DFT results

Task: estimate the r2SCAN result for TaW2N3 (P-62m).
Answer: average volume per atom 10 A^3/atom

Task: estimate the HSE06 result for α-aluminium oxide (R-3c).
Answer: theoretical band gap 8.2 eV
When Al2O3 (R-3c) is measured, the band gap is 8.8 eV.

Task: estimate the r²SCAN+rVV10 result for KSrP (Pnma).
Answer: average volume per atom 31 A^3/atom

Task: estimate the r2SCAN result for Sr2TiTaO6 (I4/m).
Answer: average volume per atom 13 A^3/atom

Task: estimate the r2SCAN result for Li2AlSi3 (P-4m2).
Answer: D_calc 2.07 g/cc, formation energy with respect to competing phases 154 meV per atom, E_coh 3.50 eV/atom and total DOS at the Fermi energy 0.22 per eV per atom

Task: estimate the r²SCAN+U result for LiNi3NbO6 (C2).
Answer: average volume per atom 10 A^3/atom

Q: What does r2SCAN give for NiMn(CN)3 (C2/m)?
A: The D_calc is 2.87 g/cc, the formation energy with respect to competing phases is 296 meV per atom and the E_coh is 5.50 eV/atom.

Task: estimate the r²SCAN, of the electrons alone result for Sr3CaBr8 (Pm-3m).
Answer: optical anisotropy Δn 0.000 and index of refraction (n) 1.787

Task: estimate the r2SCAN result for LuRu3Si2 (P6/mmm) (NM calculation).
Answer: B0 203 GPa

Task: estimate the MACE-MPA-0 (machine-learned potential) result for RuRh (P-3m1).
Answer: E_f 0.0 eV/atom

Q: What does r2SCAN give for NaInPb (P4/nmm)?
A: The D_calc is 6.37 g/cc, the E_coh is 2.31 eV/atom and the total DOS at the Fermi energy is 0.20 per eV per atom.

Task: estimate the PBEsol result for TiNbWAl5 (P4/mmm).
Answer: density of states within about 0.2 eV of the Fermi energy 0.526 states/eV per atom, GH 62.62 GPa, Young's modulus (Voigt–Reuss–Hill average) 163.3 GPa, elastic stiffness constant C11 187.8 GPa, elastic stiffness constant C12 159.2 GPa and elastic stiffness constant C13 88.11 GPa

Q: What does LDA give for a 2D form of PtNiS2 (R3m) (2L)?
A: The cleavage energy Ecl is 0.5 J m⁻².

Task: estimate the PBE result for Mo3Sn (P63/mmc) (remark: doubtful: it includes the strain energy of another functional's geometry).
Answer: E_f 0.2 eV/atom

Q: What does r2SCAN give for CsGeSiH (P3m1)?
A: The D_calc is 4.11 g/cc, the formation energy with respect to competing phases is 60 meV per atom and the E_coh is 3.04 eV/atom.

Q: What does r2SCAN give for LaY2B6C3 (R-3m)?
A: The D_calc is 4.88 g/cc, the formation energy with respect to competing phases is 18 meV per atom and the total DOS at the Fermi energy is 0.23 per eV per atom.